{"compound": "rocksalt LaS", "system": "at 1.5 GPa", "method": "r2SCAN meta-GGA", "volume [A^3/atom]": 25, "experimental value": "LaS (Fm-3m) at ambient pressure: volume = 24.24 Å³/atom (diffraction)"}
{"compound": "NiTc₅Y₃Si₆", "space_group": "F222, #22", "method": "r²SCAN+rVV10", "volume [A^3/atom]": 17}
{"compound": "IrRu₂", "space_group": "P-3m1, #164", "method": "DFT (PBE)", "volume [A^3/atom]": 14}
{"compound": "InGaO3", "space_group": "Pna21", "method": "HSE06 hybrid DFT", "volume [A^3/atom]": 12, "experimental value": "InGaO3 (P63/mmc): volume = 11.42 Å³/atom (diffraction)"}
{"compound": "ZB GaAs", "system": "+1.5% biaxial strain in the (001) plane", "method": "CHGNet 0.3.0+D3(BJ) (machine-learned potential)", "volume [A^3/atom]": 22, "experimental value": "unstrained GaAs (F-43m): volume = 22.59 Å³/atom (diffraction)"}
{"compound": "PbSrTe₂", "space_group": "P4/mmm, #123", "method": "DFT (PBEsol)", "volume [A^3/atom]": 35}
{"compound": "MgY₃H₄", "space_group": "P-3m1, #164", "method": "DFT (PBE)", "volume [A^3/atom]": 16}
{"compound": "defect chalcopyrite In₂CdSe₄", "space_group": "I-4, #82", "method": "DFT (PBEsol)", "volume [A^3/atom]": 28}
{"compound": "B2 AuLu", "method": "PET-MAD-S 1.6 (machine-learned potential)", "volume [A^3/atom]": 21, "experimental value": "volume = 21.35 Å³/atom (diffraction)"}
{"compound": "MnReSi", "space_group": "P-3m1, #164", "method": "r2SCAN meta-GGA", "volume [A^3/atom]": 13}
{"compound": "bcc W", "method": "RPBE", "volume [A^3/atom]": 16, "experimental value": "volume = 15.85 Å³/atom (298 K, diffraction)"}
{"compound": "HgAgLiI₄", "space_group": "P222, #16", "method": "r2SCAN meta-GGA", "volume [A^3/atom]": 38}
{"compound": "Hg₃SiF₆", "space_group": "P2/m, #10", "method": "r²SCAN+rVV10", "volume [A^3/atom]": 17}
{"compound": "rutile GeO₂", "space_group": "P4₂/mnm, #136", "system": "-1.5% biaxial strain in the (001) plane", "method": "DFT (PBEsol)", "volume [A^3/atom]": 9, "experimental value": "unstrained GeO2 (P42/mnm): volume = 9.26 Å³/atom (diffraction)"}
{"compound": "1T'-TaTe₂", "method": "r2SCAN meta-GGA", "volume [A^3/atom]": 28, "experimental value": "volume = 26.32 Å³/atom (diffraction)"}
{"compound": "In2WO6", "space_group": "P21212", "method": "r2SCAN meta-GGA", "volume [A^3/atom]": 12}
{"compound": "wurtzite CdSe", "method": "r²SCAN+rVV10", "volume [A^3/atom]": 28, "experimental value": "volume = 28.05 Å³/atom (diffraction)"}
{"compound": "Bi₂LuO₄Br", "space_group": "P4/mmm, #123", "method": "DFT (PBEsol)", "volume [A^3/atom]": 17, "experimental value": "volume = 16.82 Å³/atom (diffraction)"}
{"compound": "BiCaNa", "space_group": "Pnma, #62", "method": "r2SCAN meta-GGA", "volume [A^3/atom]": 33}
{"compound": "L12 Pd₃Sc", "space_group": "Pm-3m, #221", "method": "LDA+SOC", "volume [A^3/atom]": 15, "experimental value": "volume = 15.79 Å³/atom (diffraction)"}
{"compound": "antiperovskite Mg₃AsN", "space_group": "Pm-3m, #221", "method": "r²SCAN+rVV10", "volume [A^3/atom]": 15}
{"compound": "Na2Cu2ZrS4", "space_group": "C2/m", "method": "r²SCAN+rVV10", "volume [A^3/atom]": 18}
{"compound": "TcH", "space_group": "R-3m, #166", "method": "r2SCAN meta-GGA", "volume [A^3/atom]": 8}
{"compound": "ordered Ta₀.₅Nb₀.₅W", "space_group": "F-43m, #216", "method": "PBE+SOC", "volume [A^3/atom]": 17}